Computed values

| compound | space group | case | functional | remark | result | measured |
|---|---|---|---|---|---|---|
| CuBaO₂ | C2/m, monoclinic | - | r2SCAN+U | - | Neel temperature 5.9 K; mean field temperature 8.4 K; Curie Weiss temperature -13 K; magnon bandwidth 5.6 meV; fastest magnon speed 3.5 km/s; slowest magnon speed 0.96 km/s | - |
| ReTe₂Cl₄ | I4̄, tetragonal | - | r2SCAN+rVV10 | - | electrons per atom (filled shells, Re 5d) 5.9; band centre from the valence band top (filled shells, Re 5d) -2.40 eV; electrons per atom (filled shells, Te 5s) 1.9; band centre from the valence band top (filled shells, Te 5s) -10.57 eV; electrons per atom (filled shells, Te 5p) 3.4; band centre from the valence band top (filled shells, Te 5p) -3.24 eV | - |
| Pb2ZrTiO6 | P4mm | N on O's site, site 4d at 0.26 0.26 0.35, in the growth that favours it most | r2SCAN with HSE06 band edges | - | formation energy with Fermi level in mid gap 2.70 eV | - |
| GaNi₁₅Co₄ | P4/mmm, tetragonal | - | DFT (r2SCAN) | - | states at the Fermi level per eV per atom of its element (Co 3d) 1.30; states at the Fermi level per eV per atom of its element (Ni 3d) 0.77; states at the Fermi level per eV per atom of its element (Ga 4s) 0.058; states at the Fermi level per eV per atom of its element (Ga 4p) 0.19 | - |
| MgCl₂(0001)/Te₂O₅(100) heterojunction, fit 3 | - | - | r2SCAN+rVV10 with HSE06 band edges | - | valence offset (film less substrate) 0.629 eV; conduction offset (film less substrate) 4.30 eV | - |
| Rh₅NbZr₆ | Immm, orthorhombic | (0 0 1) surface, 20.6 Å film | r2SCAN+SOC | - | work function 4.04 eV | - |
| Sc₂LaS₃ | P3̄m1, trigonal | - | DFT (r2SCAN) | - | resistivity times mean free path along worst axis 13.7 ×10⁻¹⁶ Ω m² | - |
| InBi₃Ba₄O₁₂ | Im3̄m, cubic | - | DFT (r2SCAN) | - | bulk modulus 124 GPa | - |
| LiScC₂N₄ | Pbcn, orthorhombic | - | DFT (r2SCAN) | - | quadrupole coupling size (Sc) 7.29 MHz; highest NQR line (Sc) 1.55 MHz; field gradient Vzz (C) -4.21 ×10²¹ V/m²; field gradient's asymmetry (C) 0.02 | - |
| Pd₄HfMg₃ | P4/mmm, tetragonal | (1 1 0) surface, 11.5 Å film | MS-PBEl | - | work function 4.03 eV | - |
| Ni₂VP₂ | P3̄m1, trigonal | - | DFT (r2SCAN) | - | mean Bader charge (V) 1.27 e; mean Bader charge (Ni) 0.12 e; mean Bader charge (P) -0.76 e | - |
| hexagonal La₂O₃ | - | Ge_La–Oᵢ center | hybrid DFT (HSE06) | some electrons of Ge_La–O_i(-5) may be the host's own; the host may rearrange around Ge_La–O_i(-5) | binding energy (positive if they attract) (Fermi level at the conduction band's bottom) -0.12 eV | - |
| LuNaO₂ | I4₁/amd, tetragonal | on the lattice of NaYO2 | hybrid DFT (HSE06) | - | calculated smallest direct gap 5.361 eV | - |
| SnPa₁₅N₁₆ | Im3̄m, cubic | - | DFT-PBEsol | - | shear modulus 81 GPa; Young's modulus 216 GPa | - |
| Pt2TaAl | P4/mmm | - | DFT (r2SCAN) | - | absorption of a small sphere in water (400 to 700 nm) 19 μm²/μm³; absorption of a small sphere in water (700 to 1350 nm) 5.2 μm²/μm³ | - |
| Rh₆CaGe₄ | P6̄m2, hexagonal | - | DFT (r2SCAN) | - | bulk modulus 184 GPa | - |
| Zn₂PtNi | Pmmn, orthorhombic | - | DFT (r2SCAN) | - | width of hyperbolic range 0.00 eV; mean interband ε2 from 800 to 2500 nm 19 | - |
| Hf₃Ba₂O₈ | C2/m, monoclinic | V_Hf defect, site 4h at 0 0.26 0.5 | hybrid DFT (HSE06) | further charges may be stable | transition level above valence band (+1/0) 1.36 eV; transition level below conduction band (+1/0) 4.34 eV; transition level above valence band (0/-1) 1.68 eV; transition level below conduction band (0/-1) 4.03 eV; transition level above valence band (-1/-4) 2.27 eV; transition level below conduction band (-1/-4) 3.44 eV | - |
| 1T'-TaTe₂ | - | - | r2SCAN+rVV10 | - | energy of formation -0.43 eV per atom | - |
| Föppl-structure Li₂O₂ | - | p-type transport | r2SCAN with spin–orbit coupling | - | Seebeck coefficient at 900 K (doping 1e+18 per cm³) 891 μV/K; Seebeck coefficient at 900 K (doping 1e+19 per cm³) 693 μV/K; Seebeck coefficient at 900 K (doping 1e+20 per cm³) 495 μV/K; Seebeck coefficient at 900 K (doping 1e+21 per cm³) 297 μV/K | - |
| CuLuSrSeS₂ | Cmcm, orthorhombic | - | r2SCAN with spin–orbit coupling | - | valence spin splitting 0.00 meV; valence spin splitting coefficient α 0.00 eV Å; conduction spin splitting 0.00 meV; conduction spin splitting coefficient α 0.00 eV Å | - |
| SnGaBa₂As | P2₁/m, monoclinic | - | r2SCAN with spin–orbit coupling | The undoped crystal's own electrons and holes change the coefficient by 10 μV/K or more up to 10¹⁹ per cm³ at 300 K, up to 10²⁰ at 600 K and up to 10²⁰ at 900 K, and the second set's often at heavier doping and lower temperature too. Those values hang on the gap, and on giving electrons and holes the same relaxation time. r2SCAN usually makes a gap too narrow. HSE06 gives these bands a gap of 0.22 eV | undoped Seebeck coefficient (best conducting, 300 K) 81 μV/K; undoped Seebeck coefficient (best conducting, 600 K) 70 μV/K; undoped Seebeck coefficient (best conducting, 900 K) 51 μV/K; undoped Seebeck coefficient (second, 300 K) -142 μV/K; undoped Seebeck coefficient (second, 600 K) -95 μV/K; undoped Seebeck coefficient (second, 900 K) -72 μV/K | - |
| B20 CoSi | P213 | - | revPBE | - | elastic constant C33 353 GPa; elastic constant C44 117 GPa; elastic constant C66 117 GPa | C44 118.5 GPa (single crystal, 6.5 K, sound velocities) |
| Ir2AuZn4 | Cmmm | - | DFT (r2SCAN) | - | states at the Fermi level 0.26 per eV per atom | - |